First-principles data

Cu$_{3}$Mn$_{4}$ThO$_{12}$ (Im$\bar{3}$, no. 204); r2SCAN+U; Cu local moment -0.66 Bohr magnetons; Mn local moment 3.12 Bohr magnetons; O local moment -0.10 Bohr magnetons
FeNiAu$_{2}$ (P4mm, no. 99); r²SCAN; Fe local moment 3.19 Bohr magnetons; Ni local moment 0.75 Bohr magnetons
SrBi$_{2}$FeO$_{6}$ (R3, no. 146); r2SCAN+U; Fe local moment 3.97 Bohr magnetons
Ag$_{3}$PuCl$_{6}$ (R$\bar{3}$, no. 148); r2SCAN+rVV10; Pu local moment 4.71 Bohr magnetons
Ti$_{3}$Co$_{2}$Au (P4/mmm, no. 123); r²SCAN; Co local moment 1.37 Bohr magnetons
Cu2AlCl6 (Ibam, no. 72); r2SCAN+rVV10; Cu local moment 0.36 Bohr magnetons
cotunnite-type europous chloride; r2SCAN+rVV10; Eu local moment 6.87 Bohr magnetons
CrCl$_{2}$F$_{4}$ (C2/m, no. 12); r2SCAN+rVV10; Cr local moment 1.94 Bohr magnetons
K$_{3}$Tl$_{3}$CoO$_{8}$ (R$\bar{3}$m, no. 166); r²SCAN; Co local moment 0.92 Bohr magnetons
CoIrGa$_{2}$ (P4/mmm, no. 123); r²SCAN; Co local moment 0.86 Bohr magnetons; Ir local moment -0.06 Bohr magnetons
K$_{3}$Cu$_{2}$MnCl$_{9}$ (P$\bar{3}$m1, no. 164); r2SCAN+U; Cu local moment -0.42 Bohr magnetons; Mn local moment 4.19 Bohr magnetons
PuICl (C2/m, no. 12); r2SCAN+rVV10; Pu local moment 5.18 Bohr magnetons; I local moment -0.04 Bohr magnetons
Rb$_{2}$NaNpCl$_{6}$ (P2$_{1}$/c, no. 14); r2SCAN+U; Np local moment 3.70 Bohr magnetons
KPuCl5 (C2/c); r2SCAN+rVV10; Pu local moment 3.83 Bohr magnetons
FrHgPuSe$_{3}$ (Cmcm, no. 63); r2SCAN+rVV10; Pu local moment 4.86 Bohr magnetons
PbTc2O3F6 (P-3m1); r²SCAN; Tc local moment 0.17 Bohr magnetons
AuNp$_{2}$I$_{8}$ (P$\bar{1}$, no. 2); r2SCAN+rVV10; Np local moment 3.48 Bohr magnetons
YbMo6Se8 (R-3); r²SCAN; Yb local moment 0.27 Bohr magnetons
Cs$_{3}$CuBr$_{5}$ (Ibam, no. 72); r2SCAN+rVV10; Cu local moment 0.53 Bohr magnetons
Cr$_{2}$Ni$_{9}$Sb (P4/mmm, no. 123); r²SCAN; Cr local moment 2.58 Bohr magnetons
Sr2CrOsO6 (R-3); r2SCAN+U; Cr local moment 2.28 Bohr magnetons; Os local moment -1.28 Bohr magnetons; O local moment -0.11 Bohr magnetons [measured: ordered moment = 2.03 μB (for Cr, 2 K, neutron powder diffraction), ordered moment = 0.73 μB (for Os, 2 K, neutron powder diffraction)]
HfFeB$_{2}$ (Pnma, no. 62); r²SCAN; Hf local moment -0.03 Bohr magnetons; Fe local moment 1.77 Bohr magnetons
CeYBiO2 (I4mm); r²SCAN; Ce local moment 0.75 Bohr magnetons
Cs3Y3NpSe8 (R-3m); r2SCAN+rVV10; Np local moment 3.06 Bohr magnetons
Na$_{2}$NpPuN$_{4}$ (P2/m, no. 10); r²SCAN; Np local moment 1.33 Bohr magnetons; Pu local moment 3.55 Bohr magnetons
Mg$_{14}$FeBi (P$\bar{6}$m2, no. 187); r²SCAN; Fe local moment 3.16 Bohr magnetons
Li2CoMnCl6 (R3); r2SCAN+U; Co local moment -2.67 Bohr magnetons; Mn local moment 4.47 Bohr magnetons
Cs3K2PuF9 (P-3m1); r²SCAN; Pu local moment 3.50 Bohr magnetons
NpSe4Cl6 (P-1); r2SCAN+rVV10; Np local moment 2.82 Bohr magnetons
Ti$_{2}$VMn$_{5}$B$_{2}$ (P4/mbm, no. 127); r²SCAN; Ti local moment -0.58 Bohr magnetons; V local moment -1.40 Bohr magnetons; B local moment -0.17 Bohr magnetons
Tl2CeU2Se6 (C2/m); r2SCAN+rVV10; Ce local moment 1.03 Bohr magnetons; U local moment 2.34 Bohr magnetons
KEu$_{2}$Br$_{6}$ (P$\bar{3}$1m, no. 162); r2SCAN+rVV10; Eu local moment 6.49 Bohr magnetons; Br local moment -0.03 Bohr magnetons